Simulation summary

| compound | space group | case | method | remark | result | measured |
|---|---|---|---|---|---|---|
| Hf3AlN | Cmcm | - | r2SCAN | - | calculated band-gap energy 0.0 eV | - |
| Ca2LaPd9 | R-3m | - | r2SCAN | - | plasma energy 2.85 eV; rms band velocity at the Fermi level 3.12 ×10⁵ m/s; resistivity–mean free path product (ρλ) 21.2 ×10⁻¹⁶ Ω m²; lowest plasma frequency ωp 2.17 eV; ħω_p (max) 3.14 eV; resistivity–mean free path product along the best axis 18.5 ×10⁻¹⁶ Ω m² | - |
| cubic TiN(100) on top of cubic ZnGa2O4(100) | - | - | r2SCAN+rVV10 with HSE06 band edges | this method failed a lab check: a barrier's change between two metals on one substrate | ΦBn 0.25 eV; ΦBp 4.17 eV | - |
| TiNbIn | P63/mmc | - | r2SCAN | - | L* 80; a* value -2; CIELAB b* (+ yellow, − blue) 5; C* (CIELAB color) 5 | - |
| PdCu3Au4 | P4/mmm | - | r2SCAN | - | plasma energy 6.95 eV; rms band velocity at the Fermi level 9.74 ×10⁵ m/s; resistivity–mean free path product (ρλ) 10.6 ×10⁻¹⁶ Ω m²; lowest plasma frequency ωp 6.68 eV; ħω_p (max) 7.45 eV; resistivity–mean free path product along the best axis 10.5 ×10⁻¹⁶ Ω m² | - |
| Ga7S10 | R32 | - | r2SCAN | signs depend on the cell's orientation | e11 coefficient -0.06 C/m²; e14 coefficient 0.06 C/m² | - |
| Ra3Mn2IrO9 | R-3m | - | r2SCAN+U | - | magnetic moment per atom 0.3 μB/atom | - |
| SrMg4Ga2(0 1 0) surface | Cmmm | terminated by a half-occupied layer of Sr over Ga | r2SCAN | - | surface energy per unit area 1.0 J/m² | - |
| BaAg3Si | I4mm | - | r2SCAN | - | imaginary part of the interband dielectric function at 0.5 eV 11; imaginary part of the interband dielectric function at 0.75 eV 40; imaginary part of the interband dielectric function at 1 eV 27; imaginary part of the interband dielectric function at 1.25 eV 16; imaginary part of the interband dielectric function at 1.5 eV 18; imaginary part of the interband dielectric function at 2 eV 20 | - |
| Cs3RbCl4 | Cmmm | - | r2SCAN+rVV10 | - | Bader volume averaged over Cs sites 39.6 Å^3; Bader volume averaged over Rb sites 30.0 Å^3; Bader volume averaged over Cl sites 39.8 Å^3 | - |
| Si0.43Y0.26Zr0.24B0.07O1.835 glass | - | - | r2SCAN+rVV10 | a learned potential made the glass | glass-limit thermal conductivity at 300 K from Cahill's formula 1.0 W m-1 K-1; Cahill minimum lattice thermal conductivity κ_min at high temperature 1.2 W m-1 K-1; vL 5.62 km/s; transverse sound velocity 3.03 km/s | - |
| SrSe2 | I4/mcm | - | r2SCAN + spin-orbit coupling | The undoped crystal's own electrons and holes change the coefficient by 10 μV/K or more up to 10¹⁸ per cm³ at 900 K, and the second set's often at heavier doping and lower temperature too. Those values hang on the gap, and on giving electrons and holes the same relaxation time. r2SCAN usually makes a gap too narrow. HSE06 gives these bands a gap of 1.47 eV | thermopower of the undoped material at 600 K assuming DOS-proportional scattering 619 μV/K; thermopower of the undoped material at 900 K assuming DOS-proportional scattering 438 μV/K | - |
| SrCuMg(PO4)2 | P-1 | - | r2SCAN+U | - | Cu quadrupolar coupling magnitude 93.1 MHz; highest-frequency Cu NQR line 46.6 MHz; EFG Vzz (Mg) -1.56 ×10²¹ V/m²; (Vxx − Vyy)/Vzz at the Mg site 0.10; Mg quadrupolar coupling magnitude 7.50 MHz; highest-frequency Mg NQR line 2.25 MHz | - |
| ZrW2O8 (zirconium tungstate) | P-3m1 | - | N12 | doubtful | hole effective mass mh* harmonically averaged over directions 4.507 m_e | - |
| NaO2 | Pbca | - | r2SCAN | - | cell volume per atom 13 Å3/atom | NaO2 (Pnnm): volume 13.53 Å³/atom (diffraction) |
| junction between β-(In0.125Ga0.875)2O3 and β-Al0.5In0.5GaO3, (001) orientation, at the in-plane lattice constant of β-Al0.5In0.5GaO3 | - | - | a dielectric-dependent hybrid + spin-orbit coupling | this method failed a lab check: barrier for holes | VBO (first layer − the second layer) -0.171 eV | - |
| TlCr(SeO4)2 | P-3 | - | HSE06 | - | calculated smallest direct band-gap energy Eg,dir 4.66 eV; calculated Eg (with SOC) 4.61 eV | - |
| Sc2PtSn | P21/m | - | r2SCAN | - | closest Sc–Pt contact distance 2.76 Å; closest Pt–Sn contact distance 2.87 Å | - |
| V6O7F5 | P1 | - | r2SCAN+U | - | shear elastic modulus 80.2 GPa; tensile modulus 209 GPa; Poisson ratio 0.30; calculated density 4.40 g/cc; bulk modulus B 176 GPa; universal anisotropy index A^U 1.2 | - |
| La3Pt4Ge4 | Immm | - | r2SCAN | - | reflectivity (450 nm) 38 %; reflectivity (550 nm) 37 %; reflectivity (633 nm) 44 %; reflectivity (650 nm) 45 % | - |
| junction between HgZnS (37.5% Hg) and ZnSSe (37.5% Se), (110) orientation, at the in-plane lattice constant of Hg0.375Zn0.625S | - | - | HSE06 + spin-orbit coupling | - | CBO (second layer − the first layer) 0.783 eV; VBO (first layer − the second layer) -0.0457 eV; calculated energy gap of the first layer 1.92 eV; calculated energy gap of the second layer 2.66 eV | - |
| AgIn5Ga4 | P4/mmm | - | r2SCAN | - | Re εr at 633 nm wavelength -46; imaginary part of the dielectric function at 633 nm 19 | - |
| tetragonal LiErO2 | - | mobile holes (h⁺) | r2SCAN + spin-orbit coupling | - | Seebeck coefficient at 300 K and a carrier concentration of 1e+18 cm⁻³ 688 μV/K; Seebeck coefficient at 300 K and a carrier concentration of 1e+19 cm⁻³ 491 μV/K; Seebeck coefficient at 300 K and a carrier concentration of 1e+20 cm⁻³ 304 μV/K; Seebeck coefficient at 300 K and a carrier concentration of 1e+21 cm⁻³ 153 μV/K | - |
| K2Na(CO3)(HCO3)·2H2O(0 1 0) surface | Pnma | terminated by K over O | r2SCAN+rVV10 | - | outward shift δz of outer K atoms with respect to mid-slab -0.15 Å | - |